DFT results

crystal  space group  case  method  remark  cell volume per atom [Å³/atom]  observed
tetragonal AuAgBeGeO4  #82  -  HISS+SOC  -  11.8  -
Sc6Ni3Zn3BC2  C2/m  -  r²SCAN  -  15.5  -
rhombohedral BaZr4Se8 (barium zirconium selenide)  #166  -  r²SCAN+rVV10  -  29.6  -
trigonal Mg2Sb3B4F25  #143  -  r²SCAN+rVV10  -  12.7  -
tetragonal intermetallic TaV2  #139  -  GGA-PBEsol  -  14.6  TaV2 (Fd-3m): volume 15.29 Å³/atom (diffraction)
epsilon-FeSi  #198  at 4 GPa  PET-OMat-S (machine-learned potential)  -  10.8  -
half-Heusler BiCoZr  -  -  DFT-LDA  -  18.9  -
tetragonal intermetallic MgNi2In  #123  -  r²SCAN  -  14.4  -
tetragonal intermetallic TiNbAl2  #123  3 + 3 superlattice  GGA-PBEsol  -  16.1  -
SrCaAg2P2  P-3m1  -  r²SCAN  -  22.0  -
Heusler TiPd2Sn  Fm-3m  -  PET-MAD-S 1.6 (machine-learned potential)  -  16.5  -
HgZn3S3Te  R3m  -1.6% uniaxial strain along [1-100]  HSE  -  23.2  -
SmTlSe2  R-3m  -  GGA-PBEsol  -  28.8  -
CuAs2O6  C2/c  -  r²SCAN+U  -  9.9  -
tetragonal intermetallic Er2PdAg  #123  -  HSE  doubtful  22.3  -
Ti2BN  Cmcm  -  r²SCAN  -  10.1  -
tetragonal Co2P (cobalt phosphide)  #139  -  DFT-LDA  -  10.8  Co2P (Pnma): volume 10.92 Å³/atom (diffraction)
orthorhombic MgSe2O5  #60  -  r²SCAN  -  13.4  -
rutile CrO2  #136  -  GGA-PBEsol  -  9.3  volume 9.50 Å³/atom (diffraction)
Zn3ZrS5  C2/m  -  r²SCAN+rVV10  -  20.9  -
triclinic (C4H10N2)(C6H6O2)  #2  -  r²SCAN+rVV10  -  7.8  volume 8.25 Å³/atom (150 K, diffraction)
Ba2RhTaO6  P63/mmc  -  r²SCAN  -  13.8  -
IrAgS4  P2/m  -  PET-MAD-S 1.6 (machine-learned potential)  -  19.1  -
hexagonal SrHg3Ti4O12 (strontium mercury titanium oxide)  #193  -  r²SCAN  -  13.8  -
rhombohedral In7P4As3  #160  R3m order with 43% unlike pairs  HSE  -  26.8  -
cubic FrRb3O (francium rubidium oxide)  #221  -  r²SCAN  -  46.5  -
Cd2Fe2O7  Fd-3m  -  r²SCAN+U  -  10.8  -
Mg8B5N10I  Imma  -  r²SCAN  -  14.7  volume 14.76 Å³/atom (diffraction)
tetragonal SrBe2P2 (strontium beryllium phosphide)  #139  -  PET-OMat-S (machine-learned potential)  -  16.8  -
tetragonal Zn4S3Te  #121  -  Stillinger-Weber (force field)  -  22.1  -
InGa4N3Sb2  R3m  -  SevenNet-l3i5 (machine-learned potential)  -  18.0  -
HfTiNb2  F-43m  -  GGA-PBEsol  -  18.1  -